First-principles data

[r2SCAN] Sr2CaGa2 [R-3m]: ρλ along the worst axis = 49.2 ×10⁻¹⁶ Ω m²
[r2SCAN] CaMg9Ni3 [C2/m]: imaginary part of the interband dielectric function at 0.5 eV = 97, imaginary part of the interband dielectric function at 0.75 eV = 55, imaginary part of the interband dielectric function at 1 eV = 36, imaginary part of the interband dielectric function at 1.25 eV = 23, imaginary part of the interband dielectric function at 1.5 eV = 21, imaginary part of the interband dielectric function at 2 eV = 21
[r2SCAN] Mn3Ga [Pmm2]: electronic DOS in a window of about ±0.2 eV centered on the Fermi energy = 0.663 states/eV per atom, ⟨vF⟩ = 3.511 10⁵ m/s, spin polarization P close to the Fermi level = -44.79 %, arithmetic mean of the Voigt and Reuss shear moduli = 54.46 GPa, VRH Young's modulus = 132.9 GPa, maximum site-projected spin moment = 3.724 Bohr magnetons [measured: Mn3Ga (D0_22, I4/mmm): ordered moment = 3.29 μB (for Mn, 2b site, total magnitude, tilted 21 deg from c-axis, neutron diffraction)]
[an optimally tuned hybrid with spin-orbit coupling] marcasite-type RuAs2 [Pnnm]: calculated electronic band gap = 0.71 eV [measured: band gap = 0.69 eV (powder, temperature-dependent resistivity)]